Calculated properties

Compound, Space group, System, Functional, Remark, Result, lab value
Cmcm ZrSi2(001) on P63mc CdS(10-10), -, -, r2SCAN+rVV10, this method failed a lab check: work of separation, work of separation 0.97 J/m², -
C16H18Cl2N4, P-1, -, r2SCAN+rVV10, -, nearest neighbours (C–H) 1.08 Å; nearest neighbours (C–N) 1.32 Å; nearest neighbours (C–C) 1.39 Å; nearest neighbours (C–Cl) 1.74 Å, -
SnIn, Pm-3m, -, DFT (PBEsol), -, computed band gap 0.00 eV, "SnIn (phase not stated): band gap 0 eV (a metal, no gap)"
Al4InSe7, Pmn2_1, -, r2SCAN+rVV10, -, mean Bader charge (In) 0.88 e; mean Bader charge (Al) 2.22 e; mean Bader charge (Se) -1.40 e, -
ordered Mg0.5Zn0.5, Cmcm, -, r2SCAN meta-GGA, -, reflectance (450 nm) 83 %; reflectance (550 nm) 79 %; reflectance (633 nm) 78 %; reflectance (650 nm) 78 %, -
Sr2GaNbO6, Fm-3m, -, r2SCAN meta-GGA, -, "electrons per atom (filled shells, Ga 4s) 0.5; band centre from the valence band top (filled shells, Ga 4s) -6.21 eV; electrons per atom (filled shells, Ga 4p) 0.7; band centre from the valence band top (filled shells, Ga 4p) -3.99 eV; electrons per atom (filled shells, Nb 4d) 2.6; band centre from the valence band top (filled shells, Nb 4d) -3.71 eV", -
CaRuF6, R-3, -, r2SCAN meta-GGA, -, vibrational free energy (50 K) 51 meV/atom; vibrational free energy (100 K) 48 meV/atom; vibrational free energy (200 K) 34 meV/atom; vibrational free energy (298 K) 10 meV/atom; vibrational free energy (600 K) -99 meV/atom; vibrational free energy (1000 K) -302 meV/atom, -
Ce3Al2I2, C2/m, -, r2SCAN+rVV10, -, volume 31.4 Å³ per atom, "volume 31.06 Å³/atom (293 K, diffraction)"
FePb4Sb6S14, P2_1/c, -, r2SCAN meta-GGA, -, electron density of states mass 1.2 m_e; effective density of conduction states at 300 K 3.2e+19 per cm³; distance to the next conduction band of its spin 0.00 eV; hole mass 11 m_e; hole density of states mass 7.8 m_e; effective density of valence states at 300 K 5.5e+20 per cm³, -
GaK3Cs6Sb4, P6_3/mmc, -, r2SCAN+rVV10, -, field gradient Vzz (Cs) 6.91 ×10²¹ V/m²; field gradient's asymmetry (Cs) 0.14; quadrupole coupling size (Cs) 0.573 MHz; highest NQR line (Cs) 0.122 MHz; field gradient Vzz (K) -1.77 ×10²¹ V/m²; field gradient's asymmetry (K) 0.22, -
Ag(001) on MgAl2O4(001) (spinel structure), -, -, r2SCAN+rVV10, this method failed a lab check: a work of adhesion's change between two substrates, work of separation 0.81 J/m²; work of adhesion (at most twice the metal's surface energy) 0.81 J/m²; contact angle 112 degrees, -
SnPd5Zr, P4/mmm, -, r2SCAN meta-GGA, -, shear modulus 54.5 GPa; Young's modulus 146 GPa; Poisson ratio 0.34; density 10.2 g/cm³; hydrostatic bulk modulus 154 GPa; universal anisotropy index 0.93, -
PuSrLiTe3, P2_1/m, -, r2SCAN+rVV10, -, net moment 0.00 μB per atom, -
ZnCrV2, P4/mmm, -, r2SCAN meta-GGA, -, resistivity times mean free path along worst axis 54.7 ×10⁻¹⁶ Ω m², -
Ti2Al, P63/mmc, -, r2SCAN meta-GGA, -, interband ε2 (3 eV) 17; interband ε2 (5 eV) 4.9, -
Sn2Nb3Ti3, R32, -, r2SCAN meta-GGA, -, states at the Fermi level per eV per atom of its element (Ti 3d) 1.46; states at the Fermi level per eV per atom of its element (Nb 4d) 1.42; states at the Fermi level per eV per atom of its element (Sn 5s) 0.023; states at the Fermi level per eV per atom of its element (Sn 5p) 0.27, -
ZnNiMg14, P-6m2, -, r2SCAN meta-GGA, -, electrons outside the atoms per formula unit 1.99, -
HfLa2N2S2, I4/mmm, -, r2SCAN meta-GGA, -, bulk over shear modulus 1.66; longitudinal sound speed 5.59 km/s; transverse sound speed 3.23 km/s; mean sound speed 3.59 km/s; Debye temperature 400 K; minimum lattice thermal conductivity 0.94 W/(m K), -
ordered ScMg0.5Zn0.5, P4/mmm, -, r2SCAN meta-GGA, -, unscreened plasma energy of free electrons 3.10 eV; least unscreened plasma energy over polarisations 3.02 eV; lowest plasmon 12.63 eV; plasmonic quality −ε1/ε2 at 633 nm 0.39; sunlight absorbed by an opaque piece 42 %; daylight through a 10 nm film 31 %, -
MnTaWO6, P42nm, -, r2SCAN+U, -, quadrupole coupling size (Ta) 1754 MHz; highest NQR line (Ta) 339 MHz; field gradient Vzz (W) -6.12 ×10²¹ V/m²; field gradient's asymmetry (W) 0.06, -
PbLi2Cs3F9, P-3m1, -, r2SCAN shifted to the HSE06 gap, -, refractive index at 589 nm (across c) 1.53; refractive index at 589 nm (along c) 1.54, -
GaZnAgTe3, Cm, "Ag monovacancy, defect formation energy minimized over growth conditions", r2SCAN+rVV10 with HSE06 band edges, -, formation energy with Fermi level in mid gap -0.01 eV, -
IrOs3Si4, R3, -, r2SCAN meta-GGA, -, shear modulus 35 GPa; Young's modulus 99 GPa, -
Sn(100) bonded to La2O3(0001), -, -, r2SCAN+rVV10, this method failed a lab check: a work of adhesion's change between two substrates, work of separation 0.540 J/m²; work of adhesion (at most twice the metal's surface energy) 0.542 J/m²; contact angle 95.0 degrees, -